Computed values

DFT-PBEsol run on Heusler MnCo2Sn, [110] axis strained uniaxially by +2% finished: volume per atom = 12.9 Å³/atom; vs measured: unstrained MnCo2Sn (Fm-3m): volume = 13.57 Å³/atom (diffraction)
DFT-PBEsol run on GaVO4 (Cmcm), +0.75% uniaxial strain along [100] finished: volume per atom = 11.5 Å³/atom
DFT-r2SCAN run on tetragonal MgHfRh2 (No. 123) finished: volume per atom = 15.8 Å³/atom
DFT-r2SCAN run on monoclinic MgRhF5 (No. 15) finished: volume per atom = 12.8 Å³/atom